B3PW91 run on triclinic Pb4H6Cl10Si4 [P-1] finished: theoretical E_gap = 3.33 eV
r2SCAN meta-GGA run on beta-Gd2B4O9 finished: bulk modulus = 159 GPa
HSE06 hybrid DFT run on triclinic C15H14O2 [P-1] finished: theoretical E_gap = 3.89 eV
GGA-PBEsol run on tetragonal V5Ru4Co intermetallic [P4/mmm], -1.5% biaxial strain in the (001) plane finished: net magnetization = 0.19 μ_B/atom
vdW-DF3-opt2 run on trigonal hafnium tin selenide (HfSn2Se6) [P-3m1] finished: atomic volume = 25.8 Å³ per atom
r2SCAN meta-GGA run on monoclinic GaGeO2N [C2/m] finished: G-modulus = 98 GPa, modulus of elasticity = 254 GPa
r2SCAN meta-GGA run on tetragonal CsPdCu4AuP2 [P4/mmm] finished: volumetric mass density = 7.26 g/cm^3, energy of cohesion = 3.68 eV atom⁻¹, density of states at the Fermi level = 0.27 per eV per atom
r²SCAN+rVV10 run on triclinic C7H7N3O2S [P-1] finished: atomic volume = 10.2 Å³ per atom; vs experiment: volume 11.12 Å³/atom (294 K, diffraction)